First-principles data

| crystal | space group | method | result | lab value |
|---|---|---|---|---|
| Ti₂NiSi₂ (titanium nickel silicide) | C2/m | r²SCAN | energy above hull 32 meV/atom; cohesive energy 5.48 eV/atom; states at Fermi level 0.67 per eV per atom; unenhanced Sommerfeld coefficient 7.85 mJ/(mol K²); density 5.06 g/cm³ | - |
| Ba₇SbSe₅ | Cmcm | r²SCAN+rVV10 | energy above hull 28 meV/atom; cohesive energy 4.53 eV/atom; states at Fermi level 0.13 per eV per atom; unenhanced Sommerfeld coefficient 4.0 mJ/(mol K²); density 4.90 g/cm³; formation energy with spin-orbit coupling -2.073 eV/atom | - |
| Ti-Cu compound TiCu₂ | I4/mmm | r²SCAN | energy above hull 11 meV/atom; cohesive energy 4.28 eV/atom; states at Fermi level 0.30 per eV per atom; unenhanced Sommerfeld coefficient 2.16 mJ/(mol K²); density 7.34 g/cm³ | - |
| La-Rh-In-Al compound La₃RhIn₂Al₃ | P6̄2m | r²SCAN | energy above hull 76 meV/atom; cohesive energy 4.31 eV/atom; states at Fermi level 0.60 per eV per atom; unenhanced Sommerfeld coefficient 12.78 mJ/(mol K²); density 6.18 g/cm³ | - |
| Zr-Mn-Bi compound Zr₆MnBi₂ | P6̄2m | r²SCAN | energy above hull 0.0 meV/atom; cohesive energy 5.00 eV/atom; states at Fermi level 0.55 per eV per atom; unenhanced Sommerfeld coefficient 11.70 mJ/(mol K²); density 8.30 g/cm³; formation energy with spin-orbit coupling -0.322 eV/atom | - |
| CrB2 | R-3m | r²SCAN | energy above hull 13 meV/atom; cohesive energy 5.63 eV/atom; states at Fermi level 0.31 per eV per atom; unenhanced Sommerfeld coefficient 2.19 mJ/(mol K²); density 5.25 g/cm³ | CrB2 (AlB2 type, P6/mmm): density 5.16 g/cm³ (X-ray density); CrB2 (P6/mmm): Sommerfeld coefficient 12.99 mJ/(mol K²) (at a low temperature, from the heat capacity, on a single crystal) |
| Rh₂GeAs | P2₁/m | r²SCAN | energy above hull 9 meV/atom; cohesive energy 5.00 eV/atom; states at Fermi level 0.17 per eV per atom; unenhanced Sommerfeld coefficient 1.60 mJ/(mol K²); density 9.56 g/cm³ | - |
| Mg-Hf-Zr compound MgHf₂Zr | P4/mmm | r²SCAN | energy above hull 93 meV/atom; cohesive energy 4.95 eV/atom; states at Fermi level 0.97 per eV per atom; unenhanced Sommerfeld coefficient 9.12 mJ/(mol K²); density 8.71 g/cm³; formation energy with spin-orbit coupling 0.078 eV/atom | - |